We ran r²SCAN on Nd₅O₄(TeO₃)₂Cl₃ (space group C2/m) (remark: 4f levels left out) and found that its computed Eg is 3.8 eV.
We ran r2SCAN+SOC on B11 TiAu (space group P4/nmm) (+1.12% shear strain between [110] and [001]) and found that its computed Eg is 0.0 eV.
We ran HSE06 on cesium gold bromide (CsAuBr₆) (space group P-1) and found that its computed Eg is 2.1 eV.
When Pd₁₀Au₂SeS (space group I4/mmm) (-1% uniaxial strain along [001]) is calculated with mTASK, the computed Eg is 0.0 eV.
We ran HSE06 on C10H13BiCl2O2 (space group P-1) and found that its computed Eg is 4.4 eV.
We ran HSE06 on LiFeBO₃ (space group P1) and found that its computed Eg is 3.3 eV.
We ran HSE06 on CsBe2TiF8 (space group P-1) and found that its computed Eg is 3.4 eV.
When CrTa4NbC6 (space group P2/m) is calculated with HISS, the computed Eg is 0.0 eV.
We ran HSE06 on Sc₃HgGa₂ intermetallic (space group P4/mmm) and found that its computed Eg is 0.0 eV.
We ran HSE06 on C₆H₁₂F₆O₈S₄Sr (space group C2/c) and found that its computed Eg is 6.9 eV.
We ran HSE06 on CsAgCl3 (space group I4/mmm) and found that its computed Eg is 0.0 eV.
We ran r2SCAN+rVV10 on ScSbF6 (space group Pna21) and found that its computed Eg is 5.0 eV.
We ran HSE06 on hexagonal LiO (space group P63/mmc) and found that its computed Eg is 4.2 eV. When LiO (P63/mmc) is measured, the optical gap is 3.0 eV (powder, 295 K, UV/Vis diffuse reflectance).
We ran HSE06 on SrEu(CN₂)Br₂ (space group Cm) and found that its computed Eg is 3.2 eV.
We ran HISS on Li2PdF3Cl (space group Amm2) and found that its computed Eg is 3.3 eV.
We ran LAK on SrNiCu₂ intermetallic (space group R3m) and found that its computed Eg is 0.0 eV.
When GdCuPb intermetallic (space group P6₃mc) is calculated with HSE06, the computed Eg is 0.0 eV.
We ran LC-ωPBE on monoclinic gallia (on the r2SCAN structure) and found that its computed Eg is 9.8 eV. Experiment gives it a band gap of 4.8 eV (approximate).
We ran SCAN+rVV10 on cobalt dinitride (CoN₂) (space group Pnnm) and found that its computed Eg is 0.0 eV.
We ran HSE06 on sodium titanium vanadium fluoride (NaTiVF₆) (space group C2/c) and found that its computed Eg is 2.8 eV.
When Sb₄SiTe₇ (space group P-3m1) is calculated with r2SCAN+D4, the computed Eg is 0.3 eV.
We ran HSE06 on Al7Sb5As2 (space group R3m) (+2% biaxial strain in the (0001) plane, other dimensions held) and found that its computed Eg is 1.0 eV.